{"formula": "monoclinic C4H7BrINS2", "sg": "No. 9", "xc": "SCAN0", "calculated E_gap [eV]": 4.49}
{"formula": "cubic Ba2ZnUO6", "sg": "No. 225", "xc": "HSEsol", "calculated E_gap [eV]": 3.70}
{"formula": "orthorhombic Rb(H2SeO3)(HSeO3)", "sg": "No. 19", "xc": "HSE06 hybrid DFT", "calculated E_gap [eV]": 5.63, "experiment": "optical gap = 4.84 eV (single crystal, 293 K, optical absorption edge)"}
{"formula": "triclinic C12H24N2S2", "sg": "No. 2", "xc": "rVV10", "calculated E_gap [eV]": 1.79}
{"formula": "trigonal NaBaVF6", "sg": "No. 149", "case": "-0.5% biaxial strain in the (0001) plane", "xc": "sX-LDA", "calculated E_gap [eV]": 5.18}
{"formula": "Pb3Ge2HgTe6", "sg": "C2/m", "xc": "r2SCAN meta-GGA", "calculated E_gap [eV]": 0.00}
{"formula": "La3SbI3", "sg": "I4132", "xc": "HSE06 hybrid DFT", "calculated E_gap [eV]": 0.00}
{"formula": "tetragonal HfPS", "sg": "No. 129", "xc": "SCAN", "calculated E_gap [eV]": 0.00}
{"formula": "rucklidgeite (PbBi2Te4)", "sg": "R-3m", "xc": "sX-LDA", "calculated E_gap [eV]": 0.78, "experiment": "band gap = 0.23 eV (an indirect gap, at 17 K, by angle-resolved photoemission, on a single crystal)"}
{"formula": "tetragonal V4PdPt5", "sg": "No. 123", "xc": "r2SCAN meta-GGA", "calculated E_gap [eV]": 0.00}
{"formula": "pre-perovskite PbTiO3", "case": "at 5 GPa", "xc": "r2SCAN meta-GGA", "calculated E_gap [eV]": 2.47}
{"formula": "Tl2PbCr2O8", "sg": "R-3m", "xc": "HSE06 hybrid DFT", "calculated E_gap [eV]": 2.94}
{"formula": "monoclinic C10H8N2S2", "sg": "No. 14", "xc": "DFT-LDA", "calculated E_gap [eV]": 2.60}
{"formula": "trirutile Cr2WO6", "xc": "r2SCAN+U", "calculated E_gap [eV]": 1.78}
{"formula": "tetragonal Mg2ZnN2", "sg": "No. 139", "case": "at 8 GPa", "xc": "LC-ωPBE", "calculated E_gap [eV]": 6.05}
{"formula": "tetragonal CaIrSn", "sg": "No. 129", "case": "at 3 GPa", "xc": "HSE06 hybrid DFT", "calculated E_gap [eV]": 0.00}